SnS2 (Fd-3m), +1.8% shear strain between [001] and [110] by DFT (r2SCAN) => ε_s 12.6; vs expt.: unstrained SnS2 (P-3m1): static permittivity 17.8 (in the basal plane)
Na2CdSnS4 (I-4) by r2SCAN and r2SCAN+rVV10 => ε_s 7.6
gold bismuth oxide AuBiO2 (C2/m) by DFT (PBEsol) => ε_s 25.8
barium magnesium molybdenum oxide Ba3MgMo2O9 (C2) by r2SCAN+U and HSE06 => ε_s 24.4
strontium zinc oxide SrZnO2 (Pnma) by DFT (r2SCAN) => ε_s 13.2
zinc aluminum sulfide Zn2Al2S5 (P21) by DFT (r2SCAN) => ε_s 7.6
LiCoPO4 (C2/c) by r2SCAN+U and HSE06 => ε_s 9.3
Ba6ZrS8 (Fm-3m) by r2SCAN and r2SCAN+rVV10 => ε_s 12.6
Ruddlesden–Popper Sr3Ti2O7 (I4/mmm) by DFT (r2SCAN) => ε_s 131.1; vs expt.: static permittivity 57.9 (ceramic, at 2.5 GHz)
hafnium vanadium oxide HfV3O9 (Cc) by r2SCAN+U and HSE06 => ε_s 13.1
FrRbK2OI2 (I4mm) by N12 => ε_s 7.5
hafnium niobium oxide HfNbO4 (I41md) by PBEsol+U => ε_s 32.7
Mg3VS4 (Pm-3m) by r2SCAN+rVV10, with HSE06's ε∞ => ε_s 12.9
Y2WO6 (P212121) by DFT (r2SCAN) => ε_s 18.1
TiNbVO6 (P21) by r2SCAN, with HSE06's ε∞ => ε_s 56.3
rubidium holmium oxide RbHoO2 (R-3m) by DFT (r2SCAN) => ε_s 14.4
magnesium zirconium titanium oxide MgZrTiO5 (Cmc21), at a pressure of 8 GPa by DFT (r2SCAN) => ε_s 17.2
Bi3(Se2O5)(SeO3)3F (P21) by DFT (r2SCAN) => ε_s 15.2
CsCl-type CsBr (Pm-3m) by r2SCANh => ε_s 7.0; vs expt.: static permittivity 6.6 (temperature doubtful, printed as about 20 K)
rhombohedral KNbO3 (R3m) by DFT (r2SCAN) => ε_s 33.7; vs expt.: KNbO3 (perovskite, Amm2): static permittivity 700 (298 K)
MgSbSe2Br (C2/m) by DFT (PBEsol) => ε_s 23.8
sodium calcium aluminum antimonide Na3Ca3AlSb4 (P63mc) by r2SCAN and r2SCAN+rVV10 => ε_s 14.4
MgCdZn2TeSe3 (Cm) by DFT (PBEsol) (remark: doubtful) => ε_s 10.1
strontium zirconium titanium oxide Sr4Zr3TiO12 (P-1) by DFT (r2SCAN) => ε_s 136.0
indium tungsten oxide In6WO12 (R-3) by DFT (r2SCAN) => ε_s 35.5
calcium iridium oxide CaIr2O6 (P-31m) by PBEsol+U => ε_s 21.6
triclinic CoV2O6 by r2SCAN+U and HSE06 => ε_s 15.1
barium sulfide BaS3 (Aea2) by DFT (r2SCAN) => ε_s 9.3
Suzuki-type Li6MgBr8 (Fm-3m) by DFT (r2SCAN) => ε_s 12.1
magnesium nickel palladium oxide Mg2NiPdO6 (R3) by DFT (PBEsol) (remark: doubtful) => ε_s 12.6
V(PO4)F (P-1) by r2SCAN+U and HSE06 => ε_s 14.4
MgCdSeS (Pmm2) by DFT (r2SCAN) => ε_s 30.7